| Crystal | Space group | Case | Theory | Remark | Result | experimental value |
|---|---|---|---|---|---|---|
| Na2SrZnSb2 | Pmc21 | - | r2SCAN+rVV10 | - | modulus of elasticity in shear 18.6 GPa; elastic modulus 47.3 GPa; Poisson ratio 0.27; volumetric mass density 4.45 g/cm^3; bulk modulus (K) 34.2 GPa; universal elastic anisotropy index 0.41 | - |
| galaxite (MnAl2O4) | - | transition: Néel | r2SCAN+U fit to orders, Monte Carlo | - | Néel temperature from energy mapping 60 K | Néel temperature = 40 K (by polarised neutron diffraction, on a polycrystal) |
| Ti6PtGa5 | Immm | - | r2SCAN meta-GGA | - | volume dependence of the magnetic moment, ∂ln m/∂ln V 2.91; bulk modulus (K) 133 GPa | - |
| TiNiGe | Pnma | -1.5% isotropic strain within the (001) plane | HISS | doubtful: the cell isn't fully relaxed | V/N 13 Å³/atom | - |
| Sm3NiSi2 | Pnma | - | r2SCAN meta-GGA | 4f moments left out; the magnetic order is undecided | magnetization M 0.2 Bohr magnetons per atom | - |
| CrTi3V2(PO4)6 | R3 | - | HSE06 hybrid DFT | - | calculated VBM–CBM gap 1.6 eV | - |
| Ba2CeUS6 | P21/c | - | r2SCAN+rVV10 | - | number of electrons in occupied 5f states per U atom 2.8; U 5f-band center vs. VBM (occupied states) -2.12 eV; number of electrons in occupied 3p states per S atom 4.8; S 3p-band center vs. VBM (occupied states) -3.08 eV | - |
| LaCuSn | P63/mmc | - | HSE06 + SOC | - | 300 K thermoelectric power (TEP) without doping -11 uV/K; 600 K thermoelectric power (TEP) without doping -19 uV/K; 900 K thermoelectric power (TEP) without doping -23 uV/K | - |
| ZrC2N4 | Pbca | - | r2SCAN+rVV10 | - | V/N 9 Å³/atom | - |
| paraguanajuatite (Bi2Se3) | - | - | HSE06 hybrid DFT | - | calculated VBM–CBM gap 0.8 eV | band gap = 0.28 eV (tetradymite type) |
| a-BC:H (48 at.% B, 37 at.% C and 15 at.% H, 2.484 g/cm3) | - | - | r2SCAN+rVV10 | a learned potential made the glass; the glass is under strong stress | average Z*(B) 0.78 e; average Z*(C) -1.02 e; average Z*(H) 0.02 e | - |
| Zr5In | Cmmm | (100) slab, slab thickness = 8.8 Å | HSE06 hybrid DFT | - | E_vac − EF 3.8 eV | - |